compound  space group  system  method  result  experimental value
TaRhCo2  P4/mmm  -  PBEsol  electronic density of states near the Fermi level (within about 0.2 eV) 0.855 states/eV per atom; mean magnitude of the group velocity on the Fermi surface 3.047 10⁵ m/s; Voigt–Reuss–Hill shear modulus 152.6 GPa; E_Hill 387.0 GPa; elastic tensor component C11 427.9 GPa; elastic tensor component C12 223.1 GPa  -
3R-TaS2  R3m  -  rev-vdW-DF2  volumetric mass density 7.02 g/cm^3; density of states at the Fermi energy 0.79 per eV per atom  TaS2 (trigonal): density 7.1 g/cm³ (powder, pyknometric)
U3B16  Amm2  -  PBE  volumetric mass density 7.60 g/cm^3; energy relative to the most stable decomposition products 126 meV/atom; cohesive energy per atom 6.56 eV/atom; density of states at the Fermi energy 0.46 per eV per atom  -
theta-tantalum(III) nitride  -  -  r²SCAN  electronic density of states near the Fermi level (within about 0.4 eV) 0.040 states/eV per atom  -
δ-AuSn  P6_3/mmc  -  PBEsol  lattice constant a 4.336 angstrom; lattice constant c 5.534 angstrom; volumetric mass density 11.63 g/cm^3; average nearest-neighbour interatomic distance 2.814 angstrom; shortest bond length from Au to its first coordination sphere 2.767 angstrom; first-shell Au bond distance (max.) 2.860 angstrom  a = 4.322, c = 5.523 Å (NiAs type, 298 K), density 11700 kg/m³ (δ)
zinc blende ZnS  -  -2% (001) biaxial strain  PBE  calculated energy gap 2.0 eV  unstrained ZnS (β, F-43m): band gap 3.6 eV (0 K)
rutile chromium(IV) oxide  -  transition: Curie  r²SCAN linear response  linear-response Curie–Weiss temperature ΘCW 1053 K; magnon bandwidth from linear-response theory 426 meV; spin stiffness D from linear-response theory 409 meV Å²  spin stiffness 112.3 meV Å² (assuming an isotropic stiffness, from the magnetisation by Bloch's law)
Tl3VSe4  I-43m  -  r²SCAN  calculated energy gap 1.8 eV  -
w-boron nitride (11-20)  P6_3mc  3.8-Å-thick slab  PBEsol  surface formation energy 2.8 J/m²  -
nickel(II) metavanadate (NiV2O6)  P-31m  -  PBE  maximum atomic magnetic moment μ_max 1.36 μB; magnetic polarization J 0.00 T; magnetic energy difference ΔE = E_other − EFM (lowest-energy other order) -57 meV per magnetic atom  -
Na2CaZn3As4  Imm2  -  r²SCAN+rVV10  magnetic moment 0.0 Bohr magnetons per atom  -
platinum ditelluride (PtTe2)  P-3m1  -  r²SCAN+rVV10  volumetric mass density 9.97 g/cm^3; energy relative to the most stable decomposition products -81 meV/atom; cohesive energy per atom 4.14 eV/atom; density of states at the Fermi energy 0.40 per eV per atom  density 10.16 g/cm³ (moncheite)